[DFT-r2SCAN] MnCoSn₄ (#87): average volume per atom = 20 Å³ per atom
[DFT-PBEsol] CoPt₇Ge₂ (#8): average volume per atom = 15 Å³ per atom
[DFT-r2SCAN] Li2Ag(CO3)2 (P-1): average volume per atom = 11 Å³ per atom
[WC] TiW₂Mn (#129), +2.4% (001) biaxial strain: average volume per atom = 15 Å³ per atom
[rigid-ion Morse (force field)] B8 BaO, -2.4% uniaxial deformation along [11̄00]: average volume per atom = 21 Å³ per atom
[AM05] CuAlO₂ (#33): average volume per atom = 11 Å³ per atom [expt.: CuAlO2 (R-3m): volume = 10.04 Å³/atom (diffraction)]
[DFT-PBEsol] La₂Mn₃ZnGe₄ (#115): average volume per atom = 18 Å³ per atom
[r2SCAN+U] TlUWO₆ (#74): average volume per atom = 17 Å³ per atom
[DFT-PBEsol] stannite Cu₂ZnGeS₄ (#121), -0.5% (001) biaxial strain: average volume per atom = 18 Å³ per atom
[r2SCAN+rVV10] CsK₆O₂ (#162): average volume per atom = 55 Å³ per atom
[MACE-MPA-0 (machine-learned potential)] Ni₄Pt₅Cu (#123): average volume per atom = 13 Å³ per atom
[DFT-PBEsol] MgCdZnS₃ (#186): average volume per atom = 22 Å³ per atom
[DFT-r2SCAN] Y4RuCu (C2/c): average volume per atom = 25 Å³ per atom
[r2SCAN+rVV10] Tl₂Sn₂S₃ (#15): average volume per atom = 27 Å³ per atom
[DFT-r2SCAN] CaScSi3O8(OH) (P-1): average volume per atom = 12 Å³ per atom
[DFT-r2SCAN] SrPd₂GeP (#107): average volume per atom = 19 Å³ per atom
[DFT-PBEsol] Mg₂CdO₃ (#164): average volume per atom = 11 Å³ per atom
[DFT-r2SCAN] Mg₇In₄Sn (#164): average volume per atom = 23 Å³ per atom
[DFT-PBEsol] Be2CuScTe4 (I-42m): average volume per atom = 26 Å³ per atom
[vdW-DF-cx] 1T-NbSe₂ (#164): average volume per atom = 22 Å³ per atom [expt.: NbSe2 (P-6m2): volume = 22.24 Å³/atom (diffraction)]
[r2SCAN+U] PbCdMn₂F₈ (#65): average volume per atom = 15 Å³ per atom
[DFT-r2SCAN] LaPtCu (P63/mmc): average volume per atom = 22 Å³ per atom
[DFT-r2SCAN] CaSnNb₂O₈ (#119): average volume per atom = 14 Å³ per atom
[DFT-HSE06] InAlP2 (I-42d), +3% biaxial strain in the (001) plane: average volume per atom = 23 Å³ per atom